First-principles data

PdCl₂ (space group P2/m, No. 10); HSE06+D3; computed least direct gap: 2.69 eV; density: 3.95 g/cm³; energy above competing phases: 43 meV/atom; vs experimental value: PdCl2 (rhombic, Pnnm): density 4 g/cm³
CdZn2V6O12 (space group I-4); r²SCAN+U; density: 5.31 g/cm³; energy above competing phases: 8 meV/atom
Lu₂YbTe₄ (space group C2/m, No. 12); r²SCAN+rVV10; net magnetic moment: 0.0 μB/atom
Pb₂Cs₃I₂Br₅ (space group I4/mmm, No. 139); DD-RSH-CAM with spin-orbit coupling; computed band gap: 2.4 eV
BeAl2O4 (space group R-3m); HSE; formation energy: -3.1 eV/atom; vs experimental value: BeAl2O4 (chrysoberyl, Pnma): formation enthalpy -2300.8 kJ/mol (298 K)
nickeline (NiAs) (space group P63/mmc), at 8 GPa; PET-OMAD-S (machine-learned potential); volume: 13 Å³/atom; vs experimental value: NiAs (P63/mmc) at ambient pressure: volume 14.07 Å³/atom (diffraction)
B1 PbS; GW (G0W0 from PBEsol); computed band gap: 0.6 eV; vs experimental value: band gap 0.41 eV (cubic, 298 K)
C15 Laves phase V₂Ta, at 4 GPa; GGA-PBEsol; computed band gap: 0.0 eV; vs experimental value: V2Ta (C-15, Fd-3m) at ambient pressure: band gap 0 eV (a metal, no gap)